First-principles data

Eu1 O2 (C2/m) / r2SCAN meta-GGA / hole mass (along b): 6.0 m_e / hole mass (along a): 10 m_e
Cu1 Fe2 Li3 O6 (C2/m) / r2SCAN+U / hole mass (along b): 1.1 m_e / hole mass (at 22° from [101]): 3.3 m_e
C8H6BrIN2O3 (P-1) / r2SCAN+rVV10 / hole mass (at 12° from the normal to the bc plane): 3.5 m_e / hole mass (at 25° from b): 4.7 m_e / hole mass (at 3° from [011]): 8.6 m_e
RbGeSbO5 (Pna21) / r2SCAN meta-GGA / hole mass (along c): 3.3 m_e / hole mass (along b): 27 m_e / hole mass (along a): 44 m_e
Na4Ru(NO2)6·H2O (C2/c) / r2SCAN meta-GGA / hole mass (at 13° from the normal to the ab plane): 22 m_e / hole mass (at 13° from a): 48 m_e
Cu1 O4 S1 (P21/m) / r2SCAN+rVV10 / hole mass (at 15° from the normal to the bc plane): 5.1 m_e / hole mass (along b): 5.8 m_e / hole mass (at 15° from c): 40 m_e
Ba1 S4 Sn2 (Pnma) / r2SCAN+rVV10 / hole mass (along a): 1.3 m_e / hole mass (along c): 2.4 m_e / hole mass (along b): 2.8 m_e
Ag1 Ce1 O5 V1 (C2/c) / r2SCAN meta-GGA / hole mass (at 7° from c): 3.5 m_e / hole mass (along b): 7.8 m_e / hole mass (at 7° from the normal to the bc plane): 7.9 m_e
Ba1 Pt2 S3 (P41212) / r2SCAN meta-GGA / hole mass (in the ab plane): 1.2 m_e / hole mass (along c): 1.7 m_e
Cs2PdBr3Cl (Amm2) / r2SCAN+rVV10 / hole mass (along a): 4.3 m_e / hole mass (along c): 18 m_e / hole mass (along b): 20 m_e
C16H11Cl4CsO6 (P-1) / r2SCAN+rVV10 / hole mass (along a): 2.1 m_e / hole mass (at 14° from the normal to the ac plane): 48 m_e
S1 Se1 Tl1 Y1 (P63mc) / r2SCAN+rVV10 / hole mass (in the ab plane): 0.55 m_e / hole mass (along c): 0.20 m_e
N2 O1 Zr2 (C2) / r2SCAN meta-GGA / hole mass (at 8° from the normal to the ab plane): 1.9 m_e / hole mass (along b): 3.5 m_e / hole mass (at 8° from a): 4.1 m_e
Mn2 Na2 O6 Zn1 (C2/m) / r2SCAN+U / hole mass (at 14° from a): 2.3 m_e / hole mass (along b): 9.4 m_e / hole mass (at 14° from the normal to the ab plane): 14 m_e
CsKGeSe2S (C2/m) / r2SCAN+rVV10 / hole mass (along b): 1.2 m_e / hole mass (at 6° from the normal to the ab plane): 2.1 m_e / hole mass (at 6° from a): 11 m_e
C4H4Li2O6 (P21/c) / r2SCAN+rVV10 / hole mass (at 10° from the normal to the bc plane): 4.7 m_e / hole mass (along b): 8.3 m_e / hole mass (at 10° from c): 17 m_e
Ca7 Mg2 N6 (C2/m) / r2SCAN meta-GGA / hole mass (at 3° from [101]): 1.9 m_e / hole mass (along b): 3.2 m_e / hole mass (at 6° from [10−1]): 6.7 m_e
B6 Ca2 O11 (P21/c) / r2SCAN meta-GGA / hole mass (at 2° from c): 1.6 m_e / hole mass (at 2° from the normal to the bc plane): 19 m_e / hole mass (along b): 28 m_e
S2 W1 (P-6m2) / r2SCAN+rVV10 / hole mass (in the ab plane): 0.71 m_e / hole mass (along c): 0.99 m_e [experiment: S2 W1 (single layer, P63/mmc): hole mass 0.4 m_e (monolayer, film, 110 K, ARPES)]
Cu1 H6 Ir1 Na2 (P-3m1) / r2SCAN meta-GGA / hole mass (in the ab plane): 2.9 m_e / hole mass (along c): 0.86 m_e
Ag1 Mo1 O5 Tl1 (C2/c) / r2SCAN meta-GGA / hole mass (at 7° from [10−1]): 4.9 m_e / hole mass (along b): 6.3 m_e / hole mass (at 2° from [101]): 7.4 m_e
Au1 Te2 Y1 (Cm) / r2SCAN+rVV10 / hole mass (along b): 0.17 m_e / hole mass (at 5° from [10−1]): 0.76 m_e / hole mass (at 25° from the normal to the ab plane): 1.3 m_e
K2 S3 Si1 (P-1) / r2SCAN+rVV10 / hole mass (at 8° from [11−1]): 2.9 m_e / hole mass (at 13° from [1−11]): 5.9 m_e / hole mass (at 17° from [1−1−1]): 10 m_e
Cd2 Mg1 S3 (Imm2) / r2SCAN meta-GGA / hole mass (along a): 0.49 m_e / hole mass (along c): 1.3 m_e / hole mass (along b): 3.4 m_e
Br6 Cs1 Ni1 Rh1 (P312) / r2SCAN+U+rVV10 / hole mass (in the ab plane): 18 m_e / hole mass (along c): 14 m_e
SO2ClF (Pca21) / r2SCAN+rVV10 / hole mass (along c): 14 m_e / hole mass (along b): 25 m_e / hole mass (along a): 33 m_e
KGdZnSe3 (Cmcm) / r2SCAN+rVV10 / hole mass (along a): 0.29 m_e / hole mass (along b): 2.5 m_e / hole mass (along c): 4.7 m_e
La4 O12 Zr3 (P-1) / r2SCAN meta-GGA / hole mass (at 32° from the normal to the bc plane): 2.9 m_e / hole mass (at 44° from a): 7.0 m_e / hole mass (at 29° from c): 14 m_e
Au1 Fr1 S2 (Cmcm) / r2SCAN+rVV10 / hole mass (along c): 0.54 m_e / hole mass (along a): 2.2 m_e / hole mass (along b): 11 m_e
O6 Pt1 Sr2 Ti1 (P21/c) / r2SCAN meta-GGA / hole mass (at 3° from a): 2.5 m_e / hole mass (along b): 2.5 m_e / hole mass (at 3° from the normal to the ab plane): 3.5 m_e
Ba1 F6 Hg1 Ni1 (P-31c) / r2SCAN+U / hole mass (in the ab plane): 35 m_e
Cl6 Cr1 Cu1 Tl1 (C2) / r2SCAN+U+rVV10 / hole mass (at 12° from [10−1]): 1.4 m_e / hole mass (along b): 2.3 m_e / hole mass (at 17° from [101]): 8.2 m_e